Simulation summary

With r2SCAN+SOC, we obtain for hexagonal ZrTe (P-6m2, hexagonal) (remark: The undoped crystal's own electrons and holes change the coefficient by 10 μV/K or more up to 10²⁰ per cm³ at 300 K, up to 10²⁰ at 600 K and up to 10²¹ at 900 K, and the second set's often at heavier doping and lower temperature too. Those values hang on the overlap, and on giving electrons and holes the same relaxation time. r2SCAN can close a real gap. HSE06 gives these bands no gap) a undoped Seebeck coefficient (300 K) of 38 μV/K, a undoped Seebeck coefficient (600 K) of 42 μV/K and a undoped Seebeck coefficient (900 K) of 26 μV/K. Calculations on Hf4AuSb (C2/m) with r²SCAN yield a states at the Fermi level per eV per atom of its element (Hf 5d) of 0.61, a states at the Fermi level per eV per atom of its element (Au 5d) of 0.049, a states at the Fermi level per eV per atom of its element (Sb 5s) of 0.008 and a states at the Fermi level per eV per atom of its element (Sb 5p) of 0.11. With r²SCAN, we obtain for orthorhombic antiperovskite Ba3SiO a volume of 30.9 Å³ per atom. Calculations on FrI2F (P4/mmm) with r2SCAN+rVV10 yield a field gradient Vzz (F) of 7.76 ×10²¹ V/m² and a field gradient's asymmetry (F) of 0.00. With GGA-PBEsol, we obtain for orthorhombic YAlO3 (Pnma, orthorhombic) (+1.2% uniaxial strain parallel to [100]) a volume of 10.2 Å³ per atom. Experimentally, unstrained YAlO3 (P63/mmc) has a volume of 12.34 Å³/atom (diffraction). With r²SCAN, we obtain for orthorhombic Nb12AuGa3 (Pmmm, orthorhombic) a plasma frequency of 2.97 eV, a rms Fermi velocity of 2.04 ×10⁵ m/s, a resistivity times mean free path of 12.8 ×10⁻¹⁶ Ω m², a lowest plasma frequency of 2.59 eV, a highest plasma frequency of 3.17 eV and a resistivity times mean free path along best axis of 11.6 ×10⁻¹⁶ Ω m². With r2SCAN+rVV10, we obtain for trigonal SnF2 (P-3m1, trigonal) a distance to the next valence band of 1.09 eV. Calculations on Cr2AlC MAX phase with r²SCAN yield a vibrational free energy (50 K) of 67 meV/atom, a vibrational free energy (100 K) of 66 meV/atom, a vibrational free energy (200 K) of 60 meV/atom, a vibrational free energy (298 K) of 45 meV/atom, a vibrational free energy (600 K) of -34 meV/atom and a vibrational free energy (1000 K) of -195 meV/atom. With r2SCAN+SOC, we obtain for holes in rhombohedral Cu3TaTe3Se (R3m, rhombohedral) (remark: The undoped crystal's own electrons and holes change the coefficient by 10 μV/K or more up to 10¹⁸ per cm³ at 900 K, and the second set's often at heavier doping and lower temperature too. Those values hang on the gap, and on giving electrons and holes the same relaxation time. r2SCAN usually makes a gap too narrow. HSE06 gives these bands a gap of 1.60 eV) a highest power factor over relaxation time (300 K) of 7.6 ×10¹⁰ W/(m K² s), a highest power factor over relaxation time (600 K) of 24 ×10¹⁰ W/(m K² s) and a highest power factor over relaxation time (900 K) of 39 ×10¹⁰ W/(m K² s). Calculations on tetragonal VPt8 (I4/mmm, tetragonal) with r²SCAN yield an electrons per atom (filled shells, V 3d) of 3.7, a band centre from the Fermi level (filled shells, V 3d) of -2.89 eV, an electrons per atom (filled shells, Pt 5d) of 8.9 and a band centre from the Fermi level (filled shells, Pt 5d) of -3.72 eV. Calculations on monoclinic Y3Ni19B10 (C2/m, monoclinic) with revTPSS yield a density of 7.72 g/cm³ and a states at Fermi level of 0.54 per eV per atom. With r²SCAN, we obtain for orthorhombic Eu2In(100) (Pnma, orthorhombic) (Eu termination above Eu) a work function of 2.21 eV.